DFT results

| Crystal | Space group | System | Method | Remark | Result | lab value |
|---|---|---|---|---|---|---|
| cubic copper palladium selenide (CuPd$_5$Se$_8$) | F$\bar{4}$3m, cubic | - | r2SCAN | - | elastic shear modulus 20.7 GPa; elastic modulus (E) 57.7 GPa; Poisson's coefficient ν 0.39; density 7.03 g/cc; bulk modulus (K) 91.5 GPa; universal anisotropy index (5G_V/G$_R$ + K$_V$/K$_R$ − 6) 0.20 | - |
| tetragonal SrPt$_2$Bi$_4$ intermetallic | P4$_2$/mnm, tetragonal | - | r²SCAN+rVV10 | - | unscreened free-carrier plasma energy ħω_p 3.38 eV; minimum unscreened ħω_p over polarizations 3.07 eV; lowest plasmon energy 11.64 eV; plasmonic quality factor −ε$_1$/ε$_2$ at 633 nm 0.22; α$_s$ (opaque sample) 41 %; T$_{lum}$ (film thickness 10 nm) 23 % | - |
| orthorhombic Sr$_2$Pt$_3$Au$_4$ intermetallic | Fmmm, orthorhombic | - | r2SCAN | elastically unstable | density 14.2 g/cc | - |
| monoclinic zinc iodide (ZnI$_3$) | C2, monoclinic | (110) slab | r2SCAN | - | surface energy 0.13 J m⁻² | - |
| orthorhombic SrAu$_3$In$_3$ intermetallic | Pmmn, orthorhombic | - | r2SCAN | - | cell volume per atom 23.5 Å3/atom | - |
| monoclinic lithium erbium yttrium selenide (Li$_3$ErY$_2$Se$_6$) | C2/m, monoclinic | - | r2SCAN | 4f levels left out | distance to the convex hull 0.0 meV atom⁻¹; density 5.05 g/cc | - |
| monoclinic LuB$_{12}$H$_{12}$ | C2/c, monoclinic | - | r2SCAN | - | distance to the convex hull 0.0 meV atom⁻¹; cohesive energy of the solid 4.53 eV atom⁻¹; density 2.11 g/cc | - |
| orthorhombic calcium palladium silicide (CaPdSi) | Pnma, orthorhombic | - | HSE06 | - | computed E$_g$ 0.00 eV | - |
| monoclinic BaNp(PO$_4$)$_2$ | C2/c, monoclinic | - | r2SCAN | - | RMS atomic displacement (P, a axis, 298 K) 0.077 Å; rms vibrational amplitude of P in the b direction at 298 K 0.072 Å; rms vibrational amplitude of phosphorus in the c direction at 298 K 0.075 Å; RMS atomic displacement (O, a axis, 298 K) 0.095 Å; rms vibrational amplitude of O in the b direction at 298 K 0.094 Å; rms vibrational amplitude of oxygen in the c direction at 298 K 0.100 Å | - |
| tetragonal nickel arsenide (Ni$_4$As) | I4/m, tetragonal | - | r2SCAN | - | magnitude of the As quadrupole coupling constant 28.3 MHz; highest-frequency As NQR line 14.1 MHz | - |
| trigonal cesium potassium zirconium fluoride (CsKZrF$_6$) | P312, trigonal | - | HSE06 | - | computed smallest direct gap 8.912 eV | - |
| α-aluminum(III) oxide | - | As substituting for Al | r²SCAN with HSE06 band edges | - | trap level E$_t$ − E$_v$ (2+/0) 3.67 eV; trap depth E$_c$ − E$_t$ (2+/0) 4.42 eV; acceptor ionization energy (0/1-) 6.17 eV; trap depth E$_c$ − E$_t$ (0/1-) 1.92 eV; trap level E$_t$ − E$_v$ (1-/2-) 6.64 eV; trap depth E$_c$ − E$_t$ (1-/2-) 1.46 eV | - |
| Cs3AcSb2O6 | P-3m1 | - | r²SCAN+rVV10 | - | electron effective mass in the ab plane 1.0 m₀; electron m* (∥ c) 7.9 m₀ | - |
| monoclinic Au$_5$BO$_4$ | P2/c, monoclinic | - | r2SCAN | - | density 12.36 g/cc; decomposition energy (negative if stable) 62 meV atom⁻¹; cohesive energy of the solid 4.10 eV atom⁻¹; total DOS at the Fermi energy 0.11 per eV per atom | - |
| CuPt-ordered GaAlAs2 | R3m | - | r2SCAN | - | electron effective mass in the ab plane 0.085 m₀; electron m* (∥ c) 0.15 m₀ | - |
| orthorhombic lanthanum molybdenum oxide (La$_3$MoO$_7$) | Cmcm, orthorhombic | - | r²SCAN+U shifted to the HSE06 gap | - | RI at 589 nm (along a) 2.31; n$_b$(589 nm) 2.23; refractive index n$_c$ at 589 nm 2.20 | - |
| Sc2WRh9 | P4/mmm | Cd substituting for Sc, 1 in 8 | HSE06 | - | DOS within ~0.4 eV of E$_F$ 0.537 states/eV per atom | - |
| NaNbO3 | R3c | - | HSE06+BSE | - | lowest direct exciton binding energy 0.709 eV; 589 nm refractive index with excitonic contributions included 2.298 | - |
| Be2B2O5 | Cmc21 | - | r2SCAN | - | clamped-ion permittivity ε$_∞$ computed with the r2SCAN functional 2.89 | - |
| cubic cesium copper telluride (Cs$_3$Cu$_{20}$Te$_{13}$) | Fm$\bar{3}$, cubic | - | r2SCAN | - | bulk elastic modulus 54 GPa | - |
| Sr5Ag2O8 | I4/mmm | at 600 K | r2SCAN | - | κ$_L$ along a in a single 100 nm grain 2.0 W/m·K; intragranular κ$_{lat}$ along the b axis (grain size 100 nm) 2.0 W/m·K; intragrain lattice thermal conductivity along c for a grain size of 100 nm 2.2 W/m·K | - |
| tetragonal Ba$_2$Zn$_3$As$_2$O$_2$ | I4/mmm, tetragonal | - | r²SCAN with spin–orbit coupling | The undoped crystal's own electrons and holes change the coefficient by 10 μV/K or more up to 10¹⁸ per cm³ at 600 K and up to 10¹⁹ at 900 K, and the second set's often at heavier doping and lower temperature too. Those values, of which some even have their sign reversed, hang on the gap, and on giving electrons and holes the same relaxation time. r2SCAN usually makes a gap too narrow. HSE06 gives these bands a gap of 0.96 eV | thermopower S (undoped, T = 300 K) -338 μV/K; thermopower S (undoped, T = 600 K) -247 μV/K; thermopower S (undoped, T = 900 K) -183 μV/K | - |
| tetragonal Mg$_5$AgIn$_4$ intermetallic | P4/mmm, tetragonal | - | r2SCAN | - | average Bader volume of Mg 7.8 Å³; average Bader volume of Ag 32.4 Å³; average Bader volume of In 36.7 Å³ | - |
| Cu5InSe4 | P-4 | - | r²SCAN+rVV10 | - | density 6.78 g/cc; decomposition energy (negative if stable) 85 meV atom⁻¹; cohesive energy of the solid 3.63 eV atom⁻¹; total DOS at the Fermi energy 0.03 per eV per atom | - |
| NbRu(111)/ZrMo$_2$O$_8$(20$\bar{1}$) stack | - | - | r²SCAN+rVV10 | - | minimum interfacial distance 2.02 Å; interfacial dipole energy -1.07 eV | - |
| monoclinic ZnWO$_4$ (zinc tungsten oxide) | P2/c, monoclinic | - | LDA | - | cell volume per atom 10.5 Å3/atom | volume = 11.03 Å³/atom (diffraction) |
| tetragonal sodium ruthenium bromide (NaRuBr$_6$) | P4$_2$/m, tetragonal | - | r²SCAN+rVV10 | - | electron effective mass in the ab plane 6.1 m₀; electron m* (∥ c) 3.1 m₀ | - |
| BaZr0.25Ge0.75O3/YSc0.25Lu0.75O3 on KNbO3(001) | - | - | a dielectric-dependent hybrid with spin–orbit coupling | - | barrier height for holes going from BaZr$_{0.25}$Ge$_{0.75}$O$_3$ to YSc$_{0.25}$Lu$_{0.75}$O$_3$ -0.969 eV; computed energy gap of BaZr$_{0.25}$Ge$_{0.75}$O$_3$ 3.749 eV; computed energy gap of YSc$_{0.25}$Lu$_{0.75}$O$_3$ 6.435 eV | - |
| tetragonal Fr$_2$NbOF$_5$ | I4mm, tetragonal | - | r2SCAN | - | cell volume per atom 23.0 Å3/atom | - |
| rhombohedral BeGaAsTe | R3m, rhombohedral | - | r2SCAN | - | clamped-ion permittivity ε$_∞$ computed with the r2SCAN functional 9.21 | - |
| hexagonal terbium(III) hydride | - | - | r2SCAN | - | elastic shear modulus 58.0 GPa; elastic modulus (E) 141 GPa; Poisson's coefficient ν 0.22; density 6.94 g/cc; bulk modulus (K) 82.6 GPa; universal anisotropy index (5G_V/G$_R$ + K$_V$/K$_R$ − 6) 0.59 | TbH3 (hexagonal, P-3c1): density = 6.81 g/cm³ |
| tetragonal La$_8$Ge$_5$As | I$\bar{4}$, tetragonal | - | r2SCAN | metallic, and in good metals electrons carry most of the heat | bulk-to-shear modulus ratio 1.90; speed of sound (longitudinal) 3.83 km s⁻¹; transverse wave speed c$_T$ 2.13 km s⁻¹; mean sound velocity v$_m$ 2.37 km s⁻¹; Debye temperature (Θ$_D$) 229 K; theoretical minimum κ$_L$ 0.47 W/m·K | - |